Calculated properties

Formula & Symmetry & Functional & Remark & Result & measured \\
\hline
CuSnF8 & C2/m & optB86b-vdW & - & average volume per atom 13 Å^3/atom & - \\
Rb2AgP & #63 & HSE06 hybrid DFT & - & net magnetic moment μ 0.0 μB per atom & - \\
NdPtSiO & #129 & a learned potential, on a structure that the potential relaxed and DFT didn't & - & volume after relaxation with a machine-learning interatomic potential instead of DFT 17.07 Å^3/atom; energy of formation ΔE_f from a machine-learned interatomic potential at the geometry optimized with that potential rather than DFT -1.994 eV/atom; MLIP energy above competing phases (MLIP-relaxed structure, no DFT relaxation) 173 meV atom⁻¹ & - \\
vacancy-ordered double perovskite Rb2SnCl6 & - & rSCAN & - & calculated minimum direct band gap 3.012 eV & optical gap = 4.42 eV (powder, diffuse reflectance) \\
CsAg2AuTe2 & #2 & r2SCAN+rVV10 & - & net magnetic moment μ 0.0 μB per atom & - \\
InAl3As2Sb2 & #25 & DFT (PBE) & - & formation energy from the elements -0.2 eV/atom & - \\
LiIrAl2 & Fm-3m & phonons alone in PBEsol, at 300 K & - & electron mean free path λ (300 K) 10.1 nm & - \\
TiRuNiAl & #99 & DFT (PBEsol) & - & elastic constant C13 124.5 GPa; elastic constant C33 348.0 GPa; elastic constant C44 90.02 GPa; isotropically averaged Drude plasma energy 3.635 eV; unscreened plasma energy in the basal plane 4.290 eV; ω_p ∥ c 1.683 eV & - \\
Na2PbS2 & #164 & r2SCAN+rVV10, with polar phonons by Feynman's polaron & - & large-polaron mass m_pol (electrons) 0.511 m0; effective mass of the large hole polaron 2.137 m0 & - \\
BaGeAs2 & I-42d & r2SCAN+rVV10 & - & mass per unit volume 5.35 g cm⁻³; decomposition energy (negative if stable) 43 meV atom⁻¹; E_coh 3.83 eV/atom & - \\
Ta3CN2 & #44 & r2SCAN meta-GGA & doubtful: it includes the strain energy of another functional's geometry & formation energy from the elements -1.0 eV/atom & - \\
YNiO3 & Pnma & r2SCAN meta-GGA & - & maximum magnetic moment on an individual atom 1.32 μB; volume magnetization μ_0M 0.22 T; energy advantage of parallel spin alignment over the best alternative arrangement 11 meV per magnetic atom & YNiO3 (monoclinic perovskite, P21/c): ordered moment = 0.7 μB (for Ni, Ni4+ site of charge-disproportionated structure) \\